Calculated properties

## TiAuAl in No. 194
r²SCAN results
V/N: 16.4 A^3/atom

## Sc₅Si₂As in No. 140
r²SCAN results
V/N: 19.6 A^3/atom

## FeCu₂Zn₄ in No. 139
r²SCAN results
V/N: 13.9 A^3/atom

## Rb₂K₂ZnSb₂ in No. 166
r2SCAN+rVV10 results
V/N: 44.4 A^3/atom

## YZrCu2In2 in P-6m2
optB88-vdW results
V/N: 20.5 A^3/atom

## Ca₃Pt₄Ge₄ in No. 71
r²SCAN results
V/N: 20.3 A^3/atom

## PdPtAuZn in No. 123, superlattice period 2 + 2
PET-MAD-S 1.6 (machine-learned potential) results
V/N: 15.3 A^3/atom

## CaCd₂P₂ in No. 164
GGA-PBEsol results
V/N: 21.7 A^3/atom
experiment: volume = 22.28 Å³/atom (diffraction)